Al₄CoIrRh₂ [R-3m] was studied in r2SCAN meta-GGA, where its V/N equals 13 Å³/atom.

Within r2SCAN+rVV10, CsAg2I2Cl [Cmcm] is found to have a V/N of 36 Å³/atom.

BaNaO₉P₃ [P2₁2₁2₁] was studied in r2SCAN0, where its V/N equals 14 Å³/atom. Experiment gives it a volume of 14.02 Å³/atom (diffraction).

CuGdSi₂ [Cmcm] was studied in r2SCAN meta-GGA, where its V/N equals 17 Å³/atom.

Within r2SCAN+D3(BJ)-ATM, Ba₂Se₄Si [P2₁/m] is found to have a V/N of 30 Å³/atom.

CdS₂SeZn₂ [P3m1] was studied in PET-MAD-S 1.6 (machine-learned potential), where its V/N equals 18 Å³/atom.

Al₃Ga₂La₃O₁₄Sn [P321] was studied in MACE-MPA-0 (machine-learned potential), where its V/N equals 13 Å³/atom.

Within r2SCAN meta-GGA, Cd₅Mg [P-62m] is found to have a V/N of 21 Å³/atom.

Within r2SCAN meta-GGA, Cd₄Se₃Te [P-43m] is found to have a V/N of 30 Å³/atom.

Within r2SCAN meta-GGA, N₃Pb₂S₂Sc₆ [P-3m1] is found to have a V/N of 17 Å³/atom.

Al₅CoCu₄ [C2/m] was studied in MACE-MPA-0 (machine-learned potential), where its V/N equals 14 Å³/atom.

Within vdW-DF-cx, 1T-niobium disulfide [P-3m1] is found to have a V/N of 19 Å³/atom.

CdO₄Zn₃ [R3m] ((11-20)-plane biaxial strain: -0.8%) was studied in DFT (PBEsol), where its V/N equals 13 Å³/atom.

AgY₄Zn₃ [R-3m] was studied in r2SCAN meta-GGA, where its V/N equals 23 Å³/atom.

Within r2SCAN meta-GGA, As₈Au₃Nd₁₀O₁₀ [I4/m] is found to have a V/N of 20 Å³/atom.

FeSc₃Si₃ [C2/m] was studied in r2SCAN meta-GGA, where its V/N equals 17 Å³/atom.